First-principles data

crystal & space group & case & theory & remark & e-ph resistivity at 300 K (I ∥ ab) [micro-ohm cm] & c-axis ρ$_{e}$-ph at 300 K [micro-ohm cm] & λ & 300 K electron mean free path [nm] & measured \\
\hline
Sc3ZnO & P63/m & - & DFT (PBEsol) & doubtful & 156.0 & 141.4 & 0.454 & 1.696 & - \\
trigonal CTaZr & P31m, No. 157 & - & DFT (r2SCAN) & - & 120.8 & 120.3 & 0.658 & 2.173 & - \\
Sc2As & P-62m & - & DFT (PBEsol) & doubtful & 186.7 & 88.27 & 0.587 & 1.405 & - \\
KNi2Se2 & I4/mmm & - & DFT (PBEsol) & doubtful & 86.06 & 213.8 & 0.920 & 1.431 & resistivity 350 μΩ cm (polycrystal, 295 K) \\
tetragonal ordered Hf$_{0.5}$Ti$_{0.5}$Al$_{3}$ & P4/mmm, No. 123 & - & DFT (r2SCAN) & - & 10.19 & 10.38 & 0.363 & 9.657 & - \\
rhombohedral CGe$_{3}$ & R3m, No. 160 & - & DFT (r2SCAN) & doubtful & 44.06 & 254.7 & 0.219 & 13.67 & - \\
tetragonal CuHfSc$_{4}$ & P4/mmm, No. 123 & using the Sc$_{4}$HfAg cell parameters & DFT (PBEsol) & - & 76.45 & 188.8 & 0.727 & 1.942 & - \\
hexagonal B$_{6}$ScTi$_{2}$ & P6/mmm, No. 191 & using the ScV$_{2}$B$_{6}$ cell parameters & DFT (r2SCAN) & - & 4.684 & 5.980 & 0.188 & 27.01 & - \\
tetragonal GeNiY & P4/nmm, No. 129 & - & DFT (r2SCAN) & - & 87.09 & 136.8 & 0.863 & 2.446 & - \\
tetragonal As$_{2}$CaNi$_{2}$ & I4/mmm, No. 139 & - & DFT (PBEsol) & - & 30.32 & 14.72 & 0.445 & 5.902 & - \\
tetragonal AsGeRu$_{2}$Sr & I4mm, No. 107 & - & DFT (r2SCAN) & - & 29.70 & 18.73 & 0.304 & 7.352 & - \\
hexagonal AlC$_{4}$SiTi$_{6}$ & P$\bar{6}$m2, No. 187 & - & DFT (PBEsol) & - & 17.84 & 64.59 & 0.253 & 9.671 & - \\